PBEsol gives CsGeBr2I (No. 6) a lattice constant a of 5.553 Å, a lattice constant b of 5.810 Å and a lattice constant c of 5.553 Å.
PBEsol gives NaCl-type lithium bromide a lattice constant a of 5.410 Å, a density of 3.643 g/cm³, a mean distance to the nearest neighbour of 2.705 Å, a shortest distance from Li to its first shell of neighbours of 2.705 Å and a longest distance from Li to its first shell of neighbours of 2.705 Å. In experiments on it, a = 5.49 Å (NaCl structure, x-ray diffraction) and the density is 3.47 g/cm³ (single crystal, 298 K).
r2SCAN gives N substituting for O (2-fold site) in kalsilite (KAlSiO4) (P63) (4.17% N) a lattice constant a of 5.155 Å, a lattice constant c of 8.834 Å, a mean distance from the doped site to its 2 nearest neighbours of 1.760 Å and a change in volume per atom of 0.753 %.
PBEsol gives Li2ZrN2 (P-3m1) a lattice constant a of 3.258 Å, a lattice constant c of 5.420 Å, a density of 4.436 g/cm³, a mean distance to the nearest neighbour of 2.104 Å, a shortest distance from N to its first shell of neighbours of 2.072 Å and a longest distance from N to its first shell of neighbours of 2.234 Å. In experiments on it, a = 3.285, c = 5.461 Å (powder diffraction).